{"formula": "SrFe2As2", "sg": "#139", "xc": "revPBE", "remark": "without LO-TO splitting", "top zone-centre optical mode [cm^-1]": 263, "lab value": "highest zone-centre phonon 264 cm⁻¹ (tetragonal ThCr2Si2 type, 300 K, polarized Raman scattering)"}